Calculated properties

Q: What does GGA-PBEsol give for Ge5SSeTe3 (No. 160) (remark: doubtful: two programs disagree under PBEsol)?
A: The mean atomic volume is 30.9 A^3/atom.

Q: What does r²SCAN give for the Ca-Rh compound Ca12Rh5 (No. 87)?
A: The mean atomic volume is 26.3 A^3/atom.

Task: estimate the r²SCAN result for Pt2PdIn (P4/mmm).
Answer: mean atomic volume 16.1 A^3/atom

Task: estimate the r²SCAN result for the Ti-Mo-Mn compound Ti5MoMn4 (No. 123).
Answer: mean atomic volume 15.1 A^3/atom

Q: What does r²SCAN give for niobium molybdenum boride (NbMo3B5) (No. 63)?
A: The mean atomic volume is 9.9 A^3/atom.

Task: estimate the r2SCAN+rVV10 result for CoSb2Se4 (No. 12).
Answer: mean atomic volume 25.1 A^3/atom

Q: What does PET-OMat-S (machine-learned potential) give for Pb4STe3 (No. 160) (remark: doubtful: it relaxed to a cell whose proportions differ from the given one's by over 8%)?
A: The mean atomic volume is 43.5 A^3/atom.

Task: estimate the PET-OMat-S+D3(BJ) (machine-learned potential) result for cesium bromide (CsBr2) (No. 12).
Answer: mean atomic volume 46.3 A^3/atom

Q: What does r²SCAN give for praseodymium cobalt germanide (Pr2Co3Ge5) (No. 72)?
A: The mean atomic volume is 17.1 A^3/atom.

Task: estimate the r²SCAN result for the Cu-Pt-Al compound Cu2PtAl (No. 216).
Answer: mean atomic volume 13.1 A^3/atom

Task: estimate the r²SCAN result for NaBaNb2O6 (P4/mmm).
Answer: mean atomic volume 13.1 A^3/atom

Task: estimate the r2SCAN+rVV10 result for zinc indium chromium sulfide (Zn2InCrS5) (No. 7).
Answer: mean atomic volume 20.7 A^3/atom

Q: What does r²SCAN give for TlCrTeO6 (No. 163)?
A: The mean atomic volume is 12.1 A^3/atom.

Q: What does r²SCAN give for the Sc-Cu-Ga compound Sc2Cu3Ga5 (No. 36)?
A: The mean atomic volume is 15.6 A^3/atom.

Task: estimate the HSE result for CdNi2 (Pnma) (remark: doubtful: the cell isn't fully relaxed).
Answer: mean atomic volume 14.4 A^3/atom

Q: What does r²SCAN give for the Pt-Cu-Zn compound Pt2CuZn4 (No. 14)?
A: The mean atomic volume is 15.3 A^3/atom.

Q: What does r2SCAN+rVV10 give for tantalum telluride (Ta3Te5) (No. 194)?
A: The mean atomic volume is 25.7 A^3/atom.

Q: What does r2SCAN+rVV10 give for CH7N3O4S (P21/c)?
A: The mean atomic volume is 8.7 A^3/atom.
In experiments on it, the volume is 9.35 Å³/atom (diffraction).

Q: What does GAM give for hafnium tungsten carbide (Hf3WC4) (No. 221)?
A: The mean atomic volume is 11.6 A^3/atom.

Task: estimate the r²SCAN result for calcium indium aluminum fluoride (CaInAlF6) (No. 149).
Answer: mean atomic volume 16.9 A^3/atom

Task: estimate the MACE-MPA-0 (machine-learned potential) result for AuInSn (R-3m).
Answer: mean atomic volume 25.6 A^3/atom

Task: estimate the MACE-MPA-0 (machine-learned potential) result for Cd3Zn2S4Se (No. 160).
Answer: mean atomic volume 24.5 A^3/atom

Task: estimate the SevenNet-l3i5 (machine-learned potential) result for B2 TiRu (ε_[111] = -4.5%, uniaxial).
Answer: mean atomic volume 14.5 A^3/atom
In experiments on unstrained TiRu (Pm-3m), the volume is 14.47 Å³/atom (diffraction).

Q: What does PET-OMat-S (machine-learned potential) give for Ga2Al2BSb5 (No. 160)?
A: The mean atomic volume is 27.8 A^3/atom.